At the rev-vdW-DF2 level, PbCd2Se3 (space group Imm2) shows a V/N of 33.0 Å³ per atom. According to r²SCAN+U, Ca2LaUO6 (space group Pc) has an energy above the convex hull of 13 meV atom⁻¹ and a ρ of 6.15 g/cm^3. At the r2SCAN meta-GGA level, Sr2Zn12Al5 (space group R-3m) shows a L* value of 89, a CIELAB a* (+ red, − green) of -1, a b* coordinate in CIELAB colour space of 0.00 and a CIELAB chroma of 1. According to r²SCAN+U, ZnMnF6 (space group P-31c) has a phonon cut-off frequency ν_max of 714 cm^-1, a DOS-weighted average phonon frequency ωav of 318 cm^-1, a Debye temperature ΘD based on the mean phonon frequency ⟨ω⟩ of 610 K, a largest phonon band gap of 106 cm^-1, an energy of zero-point lattice vibrations of 59.1 meV atom⁻¹ and a specific heat at constant volume at 298 K of 0.685 kJ/(kg K). At the r²SCAN+rVV10 level, YOs2SiC (space group Cmcm) shows a shear modulus of 95 GPa and a modulus of elasticity in tension of 249 GPa. At the r2SCAN meta-GGA level, Sr2Au3InGa4 (space group P-4m2) shows an average Bader volume of Sr of 19.2 Å^3, an average Bader volume of Au of 28.0 Å^3, an average Bader volume of In of 23.2 Å^3 and an average Bader volume of Ga of 18.3 Å^3. At the r²SCAN+rVV10 level, C9H19BN4O5 (space group Cc) shows a main component Vzz of the EFG tensor at B of -0.37 ×10²¹ V/m², a quadrupole asymmetry parameter for boron of 0.38, a B quadrupolar coupling magnitude of 0.368 MHz and a max. NQR freq. (B) of 0.188 MHz. At the r²SCAN+rVV10 level, 4H-CdBr2(0001) [4H polytype]/cubic Mg3P2(110) shows a work of separation of 0.20 J m-2, a shortest distance across the interface of 3.02 angstrom and an interfacial dipole energy of -0.36 eV. According to r²SCAN+U shifted to the HSE06 gap, BaHoFe2O5 (space group Pmma) (remark: 4f levels left out) has a calculated absorption onset relative to the band gap of 0.38 eV, a photon energy at which the direct absorption coefficient reaches 10 μm⁻¹ of 3.23 eV, a direct absorption coefficient at 589 nm of 0.14 per μm and a η_max of an ideal 0.5 μm thick solar cell (direct transitions only) of 8.2 %. According to r2SCAN meta-GGA, Sc8CoPd2 (space group C2/m) has a plasma frequency of 1.77 eV, a Fermi velocity vF (rms) of 1.64 ×10⁵ m/s, a ρ·λ of 28.1 ×10⁻¹⁶ Ω m², a minimum plasma energy ħω_p of 1.48 eV, a largest intraband plasma frequency of 1.99 eV and an electrical resistivity times electron mean free path (ρ·λ) for transport along the best axis of 22.2 ×10⁻¹⁶ Ω m². According to r²SCAN+rVV10, Ca2YSe3 (space group P-3m1) has a transparency bandwidth above the lowest plasmon energy of 1.58 eV, a width of the photon-energy interval showing hyperbolic behaviour of 0.55 eV, a C*ab of 20, a CIE L* of 31, an a* (CIE 1976 L*a*b*) of 5 and a b* of -20. At the r2SCAN meta-GGA level, Na14Cd2O9 (space group P-3) (at 300 K) shows a median mean free path of heat-carrying phonons of 33 nm, a median velocity of the phonons responsible for heat conduction of 3.0 km/s and a median lifetime of the phonons responsible for heat conduction of 9.0 ps. At the HSE06 hybrid DFT level, CaB2S4 (space group R-3) shows a calculated Eg (direct) of 3.82 eV and a calculated energy gap including spin-orbit interaction of 3.82 eV. At the r2SCAN meta-GGA level, Sr3Ga3Al (space group C2/m) shows an elastic stiffness constant C46 of 1.6 GPa. According to r2SCAN meta-GGA, PbTh(AsO4)2 (space group C2/m) has a per-atom electron population of the occupied Pb(6s) states of 1.9, a band center ε_6s − E_VBM of occupied Pb states of -4.78 eV, a per-atom electron population of the occupied Pb(6p) states of 0.7, a band center ε_6p − E_VBM of occupied Pb states of -2.87 eV, a per-atom electron population of the occupied Th(6d) states of 1.3 and a band center ε_6d − E_VBM of occupied Th states of -3.47 eV. According to r²SCAN and r²SCAN+rVV10, Ga2AlAsTe3 (space group Cm) has a highest LO frequency of the IR-active modes of 377 cm^-1. According to r2SCAN meta-GGA, the (110) surface plane of Ba2RhN2 (space group I4/mmm) (Ba2RhN2 termination above Ba2RhN2) has a work function Φ of 2.79 eV. At the r²SCAN+D3(BJ) level, NbS2 (space group Pa-3) shows a V/N of 18.6 Å³ per atom. At the r²SCAN+rVV10 level, Ba2AgBi (space group Fm-3m) shows an E_f of -0.79 eV/atom. According to r2SCAN meta-GGA, LaIr2Zn5 (space group Immm) has a L* value of 83, a CIELAB a* (+ red, − green) of 0.00, a b* coordinate in CIELAB colour space of 6 and a CIELAB chroma of 6. According to r²SCAN+U, Sr2V3O9 (space group Cc) has an energy above the convex hull of 0.0 meV atom⁻¹ and a ρ of 4.23 g/cm^3. According to r²SCAN with HSE06 band edges, Ca on Zr's site in Ca2Zr3O8 (space group C2/m) (site 2a at 0 0 0) (remark: further charges may be stable) has an E_ZPL (electron capture, initial charge -1) of 4.00 eV, a reorganization energy for electron capture by the q = -1 defect of 1.27 eV, a mean phonon energy ħω for electron capture at q = -1 of 51 meV, a lower limit on the Huang–Rhys factor for electron capture by a center of charge -1 of 25.1, a configuration-coordinate crossing-point barrier for electron capture by the -1 charge state of 1.47 eV and a PL peak position for radiative electron capture by the -1 charge state of 2.73 eV. At the r²SCAN+rVV10 level, AuCrTe4 (space group P2/m) shows an E_f of -0.25 eV/atom. According to r2SCAN meta-GGA, CuInSeS (space group I212121) has an RMS atomic displacement (Cu, a axis, 298 K) of 0.134 angstrom, an RMS atomic displacement (Cu, b axis, 298 K) of 0.137 angstrom, an rms displacement of Cu along c at 298 K of 0.131 angstrom, an RMS atomic displacement (In, a axis, 298 K) of 0.108 angstrom, an RMS atomic displacement (In, b axis, 298 K) of 0.107 angstrom and an rms displacement of In along c at 298 K of 0.106 angstrom. According to r2SCAN meta-GGA, HfPt2Zn (space group Pmmn) has an unscreened plasma energy of the conduction electrons of 4.90 eV, a smallest eigenvalue of the unscreened plasma frequency tensor of 3.86 eV, a lowest-energy plasmon of 14.37 eV, a total solar absorptance of an opaque surface of 44 %, a luminous transmittance T_lum for a 10 nm thin film of 22 % and a hyperbolic spectral bandwidth Δ(ħω) of 0.00 eV. At the HSE06 hybrid DFT level, a complex of a Ta-on-Hf substitution and a Si-on-Hf substitution in HfO2 (space group Pca21) (remark: some electrons of Si_Hf–Ta_Hf(-4) may be the host's own; some electrons of Si_Hf–Ta_Hf(-6) may be the host's own; Si_Hf–Ta_Hf(-6) may not be converged; the host may rearrange around Si_Hf–Ta_Hf(-6); the host may rearrange around Si_Hf–Ta_Hf(-4)) shows a (4-/6-) defect level above the top of the valence band of 5.71 eV and a (4-/6-) defect level below the bottom of the conduction band of 0.37 eV. According to PBE0, KInS2 (space group C2/c) has a calculated bandgap energy of 3.90 eV. According to EAM (force field), NiCu4 (space group I4/m) (+1.2% (001) biaxial strain) has a lowest ω_opt(Γ) (< 0 if imaginary) of 150.8 cm^-1. According to r2SCAN meta-GGA, YTiSi (space group P4/nmm) has a ρ of 4.41 g/cm^3, a signed distance to the hull of all other phases (positive above) of -34 meV atom⁻¹, a cohesive energy of 5.23 eV/atom and a D(EF) of 0.40 per eV per atom. According to r2SCAN meta-GGA, Li2C2 (space group Immm) has an electron Fröhlich parameter αe of 1.81, a polaron binding energy E_pol (electron) of 122 meV, a polaronic electron mass of 0.85 m_e, a hole Fröhlich coupling constant of 3.62, a binding energy of the hole polaron of 251 meV and a m* (hole polaron) of 5.6 m_e. According to r²SCAN+rVV10, In2Se3 (space group Cc) has a pressure coefficient of the band gap dE_g/dP of -15.1 meV/GPa, a calculated dE_g/d ln V of 0.42 eV, a calculated derivative of the smallest direct gap with respect to ln V of 0.42 eV and a K of 28.0 GPa. When In2Se3 (beta' (monoclinic, layered), C2/m) is measured, the bulk modulus is 41.7 GPa (powder, synchrotron XRD in diamond anvil cell). According to r²SCAN with HSE06 band edges, a S-on-O substitution in BaTe2O6 (space group Cmcm) (Wyckoff 4c, x = 0, y = 0.73, z = 0.25) (remark: further charges may be stable) has a (+/0) defect level above the top of the valence band of 1.02 eV and a (+/0) defect level below the bottom of the conduction band of 2.31 eV.